| compound | space group | system | theory | remark | result | measured |
|---|---|---|---|---|---|---|
| K2TaAlO6 | P4/mmm | P4/mmm order with 33% unlike pairs | TM | doubtful: it includes the strain energy of another functional's geometry | ΔE vs. Fm-3m order 33.52 meV per atom | - |
| (110)-oriented iron mononitride surface | F-43m | FeN termination above FeN | r²SCAN | - | site-projected magnetic moment of the outermost Fe atoms 2.87 μ_B | - |
| amorphous Na34Al31Si20Mg15 oxide | - | - | r2SCAN+rVV10 | a learned potential made the glass | mean Born charge of Al 2.47 e; mean Born charge of Mg 1.90 e; mean Born charge of Na 1.06 e; mean Born charge of O -1.67 e; mean Born charge of Si 2.88 e | - |
| LaPd5Ga2 | Immm | - | r²SCAN | - | La 5d PDOS at EF (states/eV/La atom) 0.85; La 4f PDOS at EF (states/eV/La atom) 0.076; Pd 4d PDOS at EF (states/eV/Pd atom) 0.19; Ga 4s PDOS at EF (states/eV/Ga atom) 0.061; Ga 4p PDOS at EF (states/eV/Ga atom) 0.53 | - |
| Cr2TiS4 | C2/m | - | r²SCAN | - | net magnetization 0.75 T; spin polarization of the density of states at the Fermi level 16 % | - |
| Mn5FeCo2Ni4 | P4/mmm | - | r²SCAN | - | V/N 12 Å3/atom | - |
| ordered AuBr0.5I0.5 | P-421m | uniaxial strain ∥ [110]: +1% | rVV10 | - | computed VBM–CBM gap 1.3 eV | - |
| Er3BeCrS7 | P63 | - | r²SCAN | - | electron DOS effective mass 4.9 mₑ; effective DOS Nc (T = 300 K) 2.7e+20 cm⁻³; separation between the lowest conduction band and the next one of the same spin 0.00 eV; mh* 0.93 mₑ; effective hole mass for density of states calculations 1.7 mₑ; valence-band effective DOS at room temperature 5.5e+19 cm⁻³ | - |
| Pt2CuAl | P4/mmm | - | r2SCAN with spin–orbit coupling | The undoped crystal's own electrons and holes change the coefficient by 10 μV/K or more up to 10²¹ per cm³ at 300 K, up to 10²¹ at 600 K and up to 10²¹ at 900 K, and the second set's often at heavier doping and lower temperature too. Those values hang on the overlap, and on giving electrons and holes the same relaxation time | undoped electrical conductivity over relaxation time at room temperature 350 ×10¹⁸ per Ω m s; undoped electrical conductivity over relaxation time at 600 K 350 ×10¹⁸ per Ω m s; undoped electrical conductivity over relaxation time at 900 K 350 ×10¹⁸ per Ω m s | - |
| 4H-silver | P63/mmc | uniaxial strain ∥ [0001]: -2% | r²SCAN | - | unit cell dimension a 2.911 angstrom; ρ 10.41 g/cm³; ⟨ε⊥⟩ 0.685 % | unstrained Ag (Fm-3m): density = 10.5 g/cm³ (bulk); unstrained Ag (P63/mmc): a = 2.886, c = 10 Å (diffraction) |
| potassium lanthanum hexacyanoferrate(II) | P-31c | - | r²SCAN | - | electron DOS effective mass 39 mₑ; effective DOS Nc (T = 300 K) 6.1e+21 cm⁻³; energy offset of the second conduction band from the first 0.00 eV; mh* 6.7 mₑ; effective hole mass for density of states calculations 10 mₑ; valence-band effective DOS at room temperature 7.9e+20 cm⁻³ | - |
| carbon | Fd-3m | (B_{C}–Ge_{C}) defect complex | HSE | - | net magnetic moment of the defect with charge +1 0 μ_B; net magnetic moment of the defect with charge 0 1 μ_B; net magnetic moment of the defect with charge -1 0 μ_B | - |
| Ir2Ta | Pnma | - | GGA-PBEsol | - | V/N 15 Å3/atom | - |
| CrGeVO6 | P42nm | - | r2SCAN+U | - | rms atomic displacement of chromium per Cartesian direction at 0 K 0.035 angstrom; rms atomic displacement of germanium per Cartesian direction at 0 K 0.034 angstrom; rms atomic displacement of vanadium per Cartesian direction at 0 K 0.038 angstrom; rms atomic displacement of oxygen per Cartesian direction at 0 K 0.051 angstrom | - |
| WMn2 | P63/mmc | - | PBEsol+DMFT at 600 K with a fixed double counting | - | magnetic-ion share of the DMFT DOS at the gap edge where that share is smaller (0 if gapless or if a wide band sets the gap) 0.00 % | - |
| ordered Zr0.5Ti0.5In0.5Al0.5 | P4mm | - | r²SCAN | - | avg. Bader vol. (Zr) 17.6 Å^3; avg. Bader vol. (Ti) 13.8 Å^3; avg. Bader vol. (In) 24.5 Å^3; avg. Bader vol. (Al) 20.2 Å^3 | - |
| CsBaHgF6 | Imma | - | r2SCAN shifted to the HSE06 gap | - | refractive index for 589 nm light polarised parallel to the a-axis 1.97; refractive index along the b axis at 589 nm 1.49; nc(589 nm) 2.12 | - |
| Cs2Sn(NH2)6 | P-3 | point defect V_{N}, in equilibrium with the competing phases the host would decompose into | r2SCAN+rVV10 with HSE06 band edges | - | formation energy with the Fermi level at midgap 0.95 eV | - |
| ScNi2In | Fm-3m | - | r²SCAN | - | spectral reflectance R(λ) at 450 nm 38 %; spectral reflectance R(λ) at 550 nm 52 %; spectral reflectance R(λ) at 633 nm 53 %; spectral reflectance R(λ) at 650 nm 54 % | - |
| Fe4RuIr5 | P4/mmm | - | r2SCAN with spin–orbit coupling | - | magnetocrystalline anisotropy K -5.03 MJ/m³; MAE -1.1 meV per magnetic atom | - |
| CsSbO3 | R-3 | - | r²SCAN | - | E_above_hull 0.0 meV per atom; atomisation energy per atom 4.06 eV atom⁻¹; ρ 5.02 g/cm³; ΔEf with SOC -1.698 eV atom⁻¹ | - |
| lanthanum diselenide | P21/c | point defect As_{Se}, Wyckoff position 4e (0.5, 0.68, 0.38), at the chemical potential limit most favorable to the defect | r2SCAN+rVV10 with HSE06 band edges | - | ΔEf(q = 0) with the Fermi energy at the VBM 0.38 eV; ΔEf(q = -1) with the Fermi energy at the VBM 0.38 eV | - |
| junction between CdTe and CdMgTe (Cd fraction 0.6875), (001) orientation, at the in-plane lattice constant of CdTe | - | - | HSE06 with spin–orbit coupling | - | conduction band step from CdTe to Cd0.6875Mg0.3125Te 0.274 eV; valence band step from Cd0.6875Mg0.3125Te to CdTe 0.185 eV; computed Eg(CdTe) 1.266 eV; computed Eg(Cd0.6875Mg0.3125Te) 1.725 eV | - |
| barium arsenate | R-3m | - | r²SCAN | - | hydrostatic pressure coefficient of the energy gap 68.0 meV/GPa; computed ∂Eg/∂(ln V) -5.25 eV; computed volume deformation potential of the minimum direct band gap -4.77 eV; B 77.2 GPa | - |
| (106)-oriented AgZnGaSe3 surface | I-42d | - | r²SCAN | - | surface formation energy 0.4 J/m2 | - |
| (0001)-oriented CaNiAs surface | P-6m2 | Ca termination above NiAs | r²SCAN | - | work function φ 3.4 eV | - |
| TiMn2 | P63/mmc | (0001) surface, ending in half a plane of Mn over Ti | r²SCAN | - | work function φ 3.4 eV | - |
| Ba2ZnO2I2 | C2/m | - | HSEsol | - | V/N 27 Å3/atom | - |
| Sr2OsO5 | Pnma | - | r²SCAN | - | electron DOS effective mass 2.9 mₑ; effective DOS Nc (T = 300 K) 1.3e+20 cm⁻³; separation between the lowest conduction band and the next one of the same spin 0.01 eV; mh* 5.5 mₑ; effective hole mass for density of states calculations 9.5 mₑ; valence-band effective DOS at room temperature 7.4e+20 cm⁻³ | - |
| In3Al3PN5 | P3m1 | - | MACE-MPA-0 (machine-learned potential) | - | wavenumber of the lowest-lying optical phonon at the Brillouin zone centre (negative if imaginary) 45.97 1/cm | - |
| Pb2(PO4)I | P21/c | - | r²SCAN | - | C46 -2.5 GPa | - |
| Cu3Sn | P63/mmc | +2.4% biaxial strain parallel to (11-20) | DFT-LDA | - | density of states within about 0.2 eV of the Fermi energy 0.272 states/eV per atom; strain energy 8.334 meV per atom; average in-plane normal stress (+ tensile, − compressive) 4.155 GPa | - |